Task: estimate the r²SCAN+U and HSE06 result for BaMnF5 (P212121).
Answer: largest shear thickness coupling k2 0.3 %, largest clamped film e31f 0.12 C/m² and largest harvesting figure 0.2 GPa

Task: estimate the r²SCAN+rVV10 result for germanium phosphide (GeP) (Cmc21).
Answer: electron mass within layers 0.30 m_e, electron density of states mass 0.54 m_e, effective density of conduction states at 300 K 1e+19 per cm³, distance to the next conduction band 0.33 eV, hole mass 0.68 m_e and hole mass within layers 1.2 m_e

Q: What does r²SCAN+U give for PrMnGeO5 (P-1)?
A: The hole mass (at 5° from b) is 1.5 m_e and the hole mass (at 15° from the normal to the ab plane) is 11 m_e.

Task: estimate the r²SCAN with HSE06's shift result for a-Se43Ge25Te18As14 (remark: a learned potential made the glass).
Answer: refractive index at 1550 nm 3.075

Q: What does DFT-r2SCAN give for Ca1 Ga1 La1 (Cmcm)?
A: The colour CIELAB (L*) is 77, the colour CIELAB (a*) is 1, the colour CIELAB (b*) is -2 and the colour CIELAB (C*) is 3.

Task: estimate the DFT-r2SCAN result for Nb12 Pt1 Zn3 (Pmmm).
Answer: volume 17.1 Å³ per atom

Task: estimate the DFT-r2SCAN result for YC2 in contact with Ge (111).
Answer: interface energy -0.11 J/m²

As measured, unstrained MoS2 (P63/mmc) has a thermal conductivity of 52 W/(m K) (298 K, few-layer), a thermal conductivity of 52 W/(m K) (in the basal plane, 298 K, few-layer, laser-power-dependent Raman) and a thermal conductivity of 4.75 W/(m K) (along c, 295 K, time-domain thermoreflectance).
Task: estimate the rev-vdW-DF2 result for 3R-MoS2 (R3m) (+2% uniaxial strain along [0001]).
Answer: lowest optical phonon at the zone centre (negative if imaginary) 279.8 cm⁻¹, mean lattice thermal conductivity at 300 K 61.97 W/(m K), lattice thermal conductivity across the c axis at 300 K 91.98 W/(m K), lattice thermal conductivity along the c axis at 300 K 1.946 W/(m K) and mean lattice thermal conductivity at 300 K with a single isotope of each element 72.69 W/(m K)

Q: What does PET-OMat-S (machine-learned potential) give for Co1 S8 Ti4 (C2/m)?
A: The formation energy is -1.22 eV per atom.

Task: estimate the r²SCAN+rVV10 result for C18H14BrN3O2S (P-1).
Answer: distance to the next valence band 0.00 eV

Q: What does DFT-r2SCAN give for Au13 Mg3 (P4mm)?
A: The permittivity at 633 nm (ε1) is -14 and the permittivity at 633 nm (ε2) is 5.3.

Task: estimate the PET-OMAD-S (machine-learned potential) result for LaCu4Ag2 (I4/mmm).
Answer: shear modulus (Hill average) 28.14 GPa, Young's modulus (Hill average) 77.12 GPa, elastic constant C11 147.9 GPa, elastic constant C12 82.96 GPa, elastic constant C13 63.92 GPa and elastic constant C33 176.8 GPa

Q: What does r²SCAN+rVV10 give for emplectite (BiCuS2)?
A: The bulk modulus is 61 GPa.

Q: What does HSE06 + spin-orbit coupling give for valence-band holes in Ba2 Ge1 S5 Y1 (Cmc21)?
A: The Seebeck coefficient at 300 K (doping 1e+18 per cm³) is -7 μV/K, the Seebeck coefficient at 300 K (doping 1e+19 per cm³) is -5 μV/K, the Seebeck coefficient at 300 K (doping 1e+20 per cm³) is -3 μV/K and the Seebeck coefficient at 300 K (doping 1e+21 per cm³) is -1 μV/K.

Q: What does r²SCAN+rVV10 give for As6 In2 Sr5 (Pbam)?
A: The formation energy is -1.15 eV per atom.

Task: estimate the r²SCAN+rVV10 result for Cu1 Te4 Y2 (Fd-3m).
Answer: states at Fermi level with spin-orbit coupling 0.35 per eV per atom

Q: What does perturbation theory (r²SCAN) give for LaBi3Te6 (C2/m) (temperature: 900, bands: hse06, carriers: electrons, doping: 19)?
A: The electronic permittivity, as AMSET was given it is 12.7.

Q: What does DFT-r2SCAN give for Ir3 Mn1 (P63/mmc)?
A: The states at Fermi level with spin-orbit coupling is 0.92 per eV per atom and the cohesive energy with spin-orbit coupling is 5.80 eV/atom.

Q: What does rev-vdW-DF2 give for a neutral vacancy on the Se sublattice (site 8 of 8) in Pt5 S1 Se8 Te1 (P3m1) (45-atom simulation cell, with respect to the elemental phases) (remark: doubtful: it includes the strain energy of another functional's geometry)?
A: The formation energy is 1.57 eV.

Task: estimate the DFT-r2SCAN result for Ca3GaAl3 (C2/m).
Answer: field gradient Vzz (Ga) 2.64 ×10²¹ V/m², field gradient's asymmetry (Ga) 0.00, quadrupole coupling size (Ga) 10.9 MHz and highest NQR line (Ga) 5.46 MHz

Q: What does r²SCAN+rVV10 give for As1 Rb1 Se2 (C2/c)?
A: The bulk modulus is 16 GPa.

Task: estimate the r²SCAN + spin-orbit coupling result for Cu1 Sc1 Si1 (Pnma) (remark: The undoped crystal's own electrons and holes change the coefficient by 10 μV/K or more up to 10²¹ per cm³ at 300 K, up to 10²¹ at 600 K and up to 10²¹ at 900 K, and the second set's often at heavier doping and lower temperature too. Those values hang on the overlap, and on giving electrons and holes the same relaxation time. r2SCAN can close a real gap. HSE06 gives these bands no gap).
Answer: undoped conductivity over relaxation time (300 K) 88 ×10¹⁸ per Ω m s, undoped conductivity over relaxation time (600 K) 93 ×10¹⁸ per Ω m s and undoped conductivity over relaxation time (900 K) 100 ×10¹⁸ per Ω m s

Task: estimate the r²SCAN+rVV10 result for C29H28O4 (I-4).
Answer: mean Bader basin volume (C) 10.5 Å³, mean Bader basin volume (H) 6.8 Å³ and mean Bader basin volume (O) 14.1 Å³

Q: What does r²SCAN+rVV10 give for Ag1 Cl6 Li1 Sn2 (R3)?
A: The hole mass (in the ab plane) is 5.0 m_e and the hole mass (along c) is 8.5 m_e.

Task: estimate the DFT-r2SCAN result for 99Ru Mössbauer spectroscopy of Ru3 Sn1 Ti2 (P4/mmm).
Answer: mean isomer shift against Ru metal -0.25 mm/s

Q: What does DFT-r2SCAN give for Au6 Sb1 Zn1 (P4/mmm)?
A: The states at the Fermi level is 0.33 per eV per atom.

Q: What does r²SCAN+rVV10 give for Pu3 S8 Ti1 Tl4 (R-3m)?
A: The energy above hull is 38 meV/atom, the cohesive energy is 4.54 eV/atom, the density is 7.58 g/cm³ and the formation energy with spin-orbit coupling is -1.360 eV/atom.

Q: What does DFT-r2SCAN give for the (001) face of lutetium pyrosilicate (Lu2Si2O7) (P43212)?
A: The surface energy is 1.26 J/m².

Task: estimate the DFT-r2SCAN result for Ag1 Pt1 Sr3 (Cmmm).
Answer: volume 35.6 Å³ per atom

Task: estimate the DFT-r2SCAN result for a (100)-oriented Al1 Cu1 Ga2 Sr1 surface (I-4m2) (slab thickness = 6.3 Å).
Answer: work function 3.52 eV

Q: What does DFT-r2SCAN give for Bi2 Pd8 Se1 (Immm)?
A: The reflectance (450 nm) is 46 %, the reflectance (550 nm) is 53 %, the reflectance (633 nm) is 59 % and the reflectance (650 nm) is 59 %.

Task: estimate the r²SCAN+rVV10 and r²SCAN result for C3H4KN7O (P21).
Answer: elastic constant (C11) 22.1 GPa, elastic constant (C12) 13.8 GPa, elastic constant (C13) 19.0 GPa, elastic constant (C22) 36.5 GPa, elastic constant (C23) 21.1 GPa and elastic constant (C33) 88.2 GPa